First-principles data

1. InGa4PAs4 in Imm2: PET-MAD-S 1.6 (machine-learned potential) min. optical phonon freq. at Γ (imag. as negative) 51.72 cm-1
2. Zr2Rh4Zn3 in C2/m: DFT (r2SCAN) Zn–Zn nearest-neighbor distance 2.62 Å, NN Rh–Zn separation 2.64 Å, NN Zr–Rh separation 2.69 Å
3. CrVO4-type TiPO4, temp. 600 K: r2SCAN+U 100 × F_cubic/F_harmonic at classical thermal displacements 18, 4ph percentage of the scattering rate of heat-carrying modes 9, percentage contribution of tunneling to thermal conductivity 6
4. Ti4Zn5 in I4/mmm: DFT (r2SCAN) shear modulus μ 53.6 GPa, elastic modulus 138 GPa, Poisson's ratio 0.29, density ρ 6.23 g cm⁻³, bulk modulus of elasticity 110 GPa, universal anisotropy factor A_U 2.1
5. AgIn2NiBiSb in C2: hybrid DFT (HSE06) calculated band-gap energy 0.0 eV
6. Mn2SiO4 in I-42d: DFT (r2SCAN) formation enthalpy -2.4 eV per atom; vs measured: Mn2SiO4 (Pnma): formation enthalpy = -1730.5 kJ/mol (298 K)
7. CdCN2 (01-12)/ZnSe2 (110): r2SCAN+rVV10 with HSE06 band edges VBM of CdCN2 relative to ZnSe2 -0.48 eV, CBM of CdCN2 relative to ZnSe2 1.46 eV
8. La2PdAu3In4 in P-4m2: DFT (r2SCAN) Re ε_r at 633 nm wavelength -8.2, ε_2 at 633 nm 14
9. Zr2Pt9Sb in P4/mmm: DFT (r2SCAN) Pt–Pt nearest-neighbor distance 2.82 Å, NN Zr–Pt separation 2.82 Å, NN Pt–Sb separation 2.85 Å
10. Ba5Ti4TaO15 in Cmmm: r2SCAN+U Fermi-level density of states 0.093 per eV per atom
11. Y2Pd3AuGa4 in P-4m2: DFT (r2SCAN) shear modulus μ 19.9 GPa, elastic modulus 56.5 GPa, Poisson's ratio 0.42, density ρ 8.67 g cm⁻³, bulk modulus of elasticity 113 GPa, universal anisotropy factor A_U 2.9
12. DyAlGe in Cmcm: DFT (r2SCAN) shear modulus μ 63.0 GPa, elastic modulus 153 GPa, Poisson's ratio 0.22, density ρ 7.22 g cm⁻³, bulk modulus of elasticity 89.7 GPa, universal anisotropy factor A_U 0.33
13. orthorhombic LaLuO3: hybrid DFT (HSE06) calculated smallest direct band-gap energy E_g,dir 6.36 eV, density ρ 8.19 g cm⁻³, signed distance to the hull of all other phases (positive above) 9 meV/atom; vs measured: optical gap = 5.6 eV (at an unstated temperature, on a single crystal)
14. bcc W (110)/BaSnO3 (100) interface: r2SCAN+rVV10 shortest interatomic distance across the interface 1.80 Å, potential step due to the interface dipole 1.09 eV
15. CoPd4 in I4/mmm: DFT (r2SCAN) density ρ 11.3 g cm⁻³
16. CaSe2O5 in Pbca: r2SCAN with HSE06 band edges p-type doping limit above the VBM 0.82 eV